First-principles data

| compound | symmetry | system | method | result | measured |
|---|---|---|---|---|---|
| CaCu2Si2 | I4/mmm | - | PBEsol | unit-cell parameter a 4.012 Å; c-axis length 9.812 Å; mass per unit volume 4.695 g/cm³; mean NN distance 2.510 Å | a = 4.04, c = 10 Å |
| Cu3In2AlO6 | P-3m1 | - | PBEsol | unit-cell parameter a 3.150 Å; c-axis length 17.34 Å; mass per unit volume 6.056 g/cm³; mean NN distance 1.901 Å; minimum first-shell coordination distance d_min of O 1.832 Å; maximum first-shell bond length around oxygen 2.020 Å | - |
| antifluorite Na2O | - | - | PBEsol | unit-cell parameter a 5.529 Å; mass per unit volume 2.435 g/cm³; mean NN distance 2.394 Å | a = 5.561 Å (antifluorite), density = 2.36 g/cm³ |
| NaLaZr2O6 | Imm2 | - | r2SCAN | unit-cell parameter a 5.807 Å; lattice constant b 8.095 Å; c-axis length 5.752 Å | - |
| vacancy-ordered double perovskite Cs2SnCl6 | Fm-3m | - | r2SCAN | unit-cell parameter a 10.46 Å; mass per unit volume 3.462 g/cm³; mean NN distance 2.732 Å | a = 10.382 Å |
| Pd | Fm-3m | - | PBEsol | unit-cell parameter a 3.876 Å; mass per unit volume 12.14 g/cm³; mean NN distance 2.741 Å; minimum first-shell coordination distance d_min of Pd 2.741 Å; maximum first-shell bond length around palladium 2.741 Å | a = 3.89 Å (cubic), density = 12.02 g/cm³ (at STP) |
| La2O2Te | I4/mmm | under biaxial strain of +4.5% in the (001) plane | PBEsol | unit-cell parameter a 4.266 Å; c-axis length 12.47 Å; mass per unit volume 6.403 g/cm³; mean NN distance 2.643 Å; minimum first-shell coordination distance d_min of La 2.396 Å; maximum first-shell bond length around lanthanum 2.396 Å | unstrained La2O2Te (I4/mmm): a = 4.123, c = 13.096 Å (X-ray diffraction) |
| TiWRuC | P63mc | - | PBEsol | unit-cell parameter a 2.936 Å; c-axis length 13.34 Å; mass per unit volume 11.50 g/cm³; mean NN distance 2.240 Å | - |